Computed values

Compound & Symmetry & System & experiment & Method & Remark & Result \\
\hline
CuBaP(10-12) surface & P63/mmc & - & - & DFT (r2SCAN) & - & work function 2.60 eV \\
Sn4NiCs4 & C2/c & - & - & DFT (r2SCAN) & - & magnetic moment 0.00 μB per atom \\
KMn2F6 & Fm-3m & - & - & DFT (r2SCAN) & - & formation energy -2.97 eV per atom \\
antifluorite potassium sulfide & - & - & volume = 33.65 Å³/atom (diffraction) & DFT (PBEsol) & - & volume 32.6 Å³ per atom \\
CuWTa2 & P4/mmm & - & - & DFT (LDA) & - & lowest optical phonon at the zone centre (negative if imaginary) 105.2 cm⁻¹ \\
CoBa2SbO6 & I4/mmm & - & - & hybrid DFT (HSE06) & - & calculated least direct gap 2.83 eV \\
Al2InN3 & P3m1 & - & - & DFT (PBEsol) & - & electron effective mass 0.19 electron masses \\
SnPdTi & F-43m & on the lattice of HfPdSn & - & DFT (PBEsol) & doubtful & calculated band gap 0.45 eV \\
alpha-lithium iridate & - & - & - & DFT (r2SCAN) & - & density 7.87 g/cm³; energy above competing phases -4 meV/atom; cohesive energy 4.69 eV/atom \\
AlAg & P-3m1 & - & AlAg (R-3m): volume = 17.18 Å³/atom (diffraction) & DFT (PBE) & - & volume 17.2 Å³ per atom \\
SnMgLi2S4 & P2/m & - & - & DFT (r2SCAN) & - & magnetic moment 0.00 μB per atom \\
TaReMoP3 & P-6 & - & - & PBE+rVV10L & - & formation energy -0.63 eV per atom \\
NiPr2BaO5 & Immm & - & - & a test of r2SCAN+U's magnetic order (no splitting calculated) & - & mean altermagnetic splitting in HSE06 0.000 eV \\
spinel magnesium scandium selenide & Fd-3m & - & optical gap = 2.3 eV (a weak edge, below a stronger one near 2.8 eV, at 295 K, from a Tauc plot of absorption, on a powder) & DFT (PBE) & - & calculated least direct gap 1.11 eV \\
CuTlO & Cmcm & - & - & hybrid DFT (HSE06) & - & volume 20.6 Å³ per atom \\
KTe2Cl & Cmcm & - & - & optB86b-vdW & - & magnetic moment 0.00 μB per atom \\
Mn3ZrN & P4/mmm & - & - & r2SCAN+rVV10 & - & formation energy -0.72 eV per atom \\
2H-silicon carbide(10-10) surface & P63mc & 5.4 Å film, hydrogen-capped & - & DFT (LDA) & - & surface ionization energy 5.02 eV \\
BiHgNa2 & Fm-3m & - & - & r2SCAN+rVV10 & - & formation energy -0.31 eV per atom \\
Al3InP4 & R3m & - & - & rSCAN & - & electron effective mass 0.34 electron masses \\
Cd2GeS4 & I-42m & - & - & r2SCAN+rVV10 & - & magnetic moment 0.00 μB per atom \\
Ru2SrSb2 & I4/mmm & - & - & DFT (r2SCAN) & - & density 7.81 g/cm³; energy above competing phases 48 meV/atom; cohesive energy 4.40 eV/atom; states at Fermi level 0.31 per eV per atom \\
La2Sr2N3H & R-3m & - & - & hybrid DFT (HSE06) & - & calculated band gap 1.61 eV \\
GaNi6Te2 & I4mm & - & - & DFT (r2SCAN) & - & magnetic moment 0.00 μB per atom \\